compound  space group  theory  remark  ΔHf [eV per atom]  measured
LaBiSb  Cmcm, no. 63  r2SCAN  -  -0.93  -
Al6As4SbP  Cm, no. 8  PBEsol+D3(BJ)  doubtful: it includes the strain energy of another functional's geometry  -0.30  -
CeTlPb  P63/mmc, no. 194  PBE  -  -0.17  -
dolomite-type TmCr(BO3)2  -  PBE  -  -2.64  -
NaCu3Te2  C2/m, no. 12  r2SCAN  -  -0.32  -
CsICl2  R-3m, no. 166  r2SCAN+rVV10  -  -1.39  formation enthalpy -511 kJ/mol (powder, reaction calorimetry with aqueous silver nitrate)
Ba3PI3  R3m, no. 160  r2SCAN+rVV10  -  -1.77  -
Y5Pd2Tl  I4/mcm, no. 140  r2SCAN  -  -0.62  -